DFT results

1. C3H5N5 [P21/c], at 4 GPa: HSE06+D3(BJ) atomic volume 7 A^3/atom; vs lab value: C3H5N5 (P21/c) at ambient pressure: volume = 9.31 Å³/atom (295 K, diffraction)
2. tetragonal Fe5Ga2Sb2 [P42/m]: DFT (r2SCAN) atomic volume 16 A^3/atom
3. AgInxRh1−xO2 (x = 0.233) [R-3m], random-alloy phase: DFT (r2SCAN) atomic volume 13 A^3/atom
4. BaSrMo2O8 [Pm], +1.6% biaxial strain in the (100) plane: hybrid DFT (HSE06) atomic volume 17 A^3/atom